Calculated properties

Y<sub>3</sub>Co<sub>7</sub>Ru<sub>2</sub> (R-3m, #166); MACE-MPA-0 (machine-learned potential); elastic constant C44: 33.92 GPa; Poisson's ratio (Hill average): 0.360; longitudinal speed of sound in a polycrystal: 4.873 km/s; transverse speed of sound in a polycrystal: 2.281 km/s; elastic Debye temperature: 309.3 K
EuMnO<sub>3</sub> (Pnma, #62); BEEF-vdW; lattice constant a: 5.482 Å; lattice constant b: 7.749 Å; lattice constant c: 5.468 Å [lab value: a = 5.866, b = 7.448, c = 5.34 Å (diffraction, on the paper's own axes)]
Ag12In3Au (Fmm2); DFT-r2SCAN; volume: 18.1 Å³ per atom
AlV<sub>3</sub>O<sub>9</sub> (C2/c, #15), H<sub>i</sub> defect; DD-RSH-CAM; transition level above valence band (+1/0): 2.74 eV; transition level below conduction band (+1/0): 3.02 eV